AgIn5Te8 (P-42m) | r2SCAN+rVV10 | calculated energy band gap: 0.7 eV; vs measured: band gap = 1.11 eV (optical)
Ti$_3$TaIn$_2$ (P4/mmm, No. 123) | r2SCAN+rVV10 (remark: the magnetic order is undecided) | net magnetic moment μ: 0.0 Bohr magnetons per atom
MgZrPd$_2$Zn$_2$ (P$\bar{3}$m1, No. 164) | r²SCAN | worst-axis ρ$_{0λ}$: 12.4 ×10⁻¹⁶ Ω m²
NaY$_2$AgS$_4$ (Imma, No. 74) | r²SCAN | ΔE$_f$: -1.8 eV atom⁻¹
V2CrB6 (P6/mmm) | HSE | net magnetic moment μ: 0.2 Bohr magnetons per atom
(10$\bar{1}$2) Sc$_3$Bi$_2$Te surface (P$\bar{3}$m1, No. 164) | r²SCAN | E$_{vac}$ − E$_F$: 3.6 eV
Cr3Ge on InP(110) | r2SCAN with HSE06 band edges (remark: this method failed its lab check) | Schottky barrier Φ$_n$: 0.17 eV | Schottky barrier Φ$_p$: 1.17 eV
Ca$_3$Zn$_4$ (Immm, No. 71) | r²SCAN | bulk modulus: 37 GPa
SrVF$_5$ (P2$_1$/c, No. 14) | r2SCAN+U shifted to the HSE06 gap | threshold energy for direct absorption of 1 per micrometer: 3.59 eV | calculated onset energy in excess of the band gap E$_g$: 0.00 eV | threshold energy for direct absorption of 10 per micrometer: 3.62 eV | direct-transition absorption coefficient α(589 nm): 0.00 per μm | theoretical maximum power conversion efficiency of a 0.5 μm thick solar cell from direct absorption: 0.6 %
CaIn$_4$Bi$_2$ (P2$_1$/c, No. 14) | r2SCAN+rVV10 | ΔE$_f$: -0.2 eV atom⁻¹
TaMo$_3$ (Immm, No. 71), +2% strain applied along the [001] axis | GGA-PBEsol | average volume per atom: 16 A^3/atom
BaCaMgAs$_2$ (Cmc2$_1$, No. 36), p-type carriers | r2SCAN+SOC (remark: The undoped crystal's own electrons and holes change the coefficient by 10 μV/K or more up to 10¹⁸ per cm³ at 900 K, and the second set's often at heavier doping and lower temperature too. Those values hang on the gap, and on giving electrons and holes the same relaxation time. r2SCAN usually makes a gap too narrow. HSE06 gives these bands a gap of 1.19 eV) | Seebeck coefficient α for a doping density of 1e+18/cm³ at 300 K: 410 μV/K | Seebeck coefficient α for a doping density of 1e+19/cm³ at 300 K: 221 μV/K | Seebeck coefficient α for a doping density of 1e+20/cm³ at 300 K: 84 μV/K | Seebeck coefficient α for a doping density of 1e+21/cm³ at 300 K: 29 μV/K
YNiPd (Imma, No. 74) | r²SCAN | single-crystal elastic constant C44: 49.5 GPa | single-crystal elastic constant C55: 60.8 GPa | single-crystal elastic constant C66: 36.0 GPa
Cs$_3$SO$_4$F (P$\bar{4}$3m, No. 215) | HSE | bulk modulus: 25 GPa
Pt$_2$TiIn (Pmmn, No. 59) | r²SCAN | ε″ (interband, 3 eV): 18 | ε″ (interband, 5 eV): 9.3
YMgRh$_3$Zn (R3m, No. 160) | r²SCAN | net magnetic moment μ: 0.0 Bohr magnetons per atom